## tetragonal Be₂SSe in I4̄2d, No. 122, uniaxial [100] strain of +0.8%
DFT (r2SCAN) results
remark: without LO-TO splitting
highest Γ-point phonon frequency: 632 cm^-1

## monoclinic ZnPS₃ in C2/m, No. 12
HSE06+D3(BJ) results
remark: without LO-TO splitting
highest Γ-point phonon frequency: 594 cm^-1
observed: highest zone-centre phonon = 578 cm⁻¹ (at room temperature, by Raman spectroscopy, on a single crystal)

## Mg4Sc4ZnAg in Cmmm
DFT (PBEsol) results
remark: doubtful: it relaxed to a cell whose proportions differ from the given one's by over 8%; without LO-TO splitting
highest Γ-point phonon frequency: 250 cm^-1

## Sn3Se4 in R-3m
r²SCAN+rVV10 results
remark: without LO-TO splitting
highest Γ-point phonon frequency: 201 cm^-1

## MgCd2ZnSO3 in Pm
SevenNet-0 (machine-learned potential) results
remark: without LO-TO splitting
highest Γ-point phonon frequency: 487 cm^-1

## rhombohedral FeBi₂TiO₆ in R3, No. 146
MACE-MPA-0 (machine-learned potential) results
remark: without LO-TO splitting
highest Γ-point phonon frequency: 622 cm^-1

## tetragonal PtLaP in I4₁md, No. 109
DFT (PBEsol) results
remark: without LO-TO splitting
highest Γ-point phonon frequency: 334 cm^-1

## tetragonal MoGd₂O₆ in I4₁/acd, No. 142
DFT (r2SCAN) results
remark: without LO-TO splitting
highest Γ-point phonon frequency: 915 cm^-1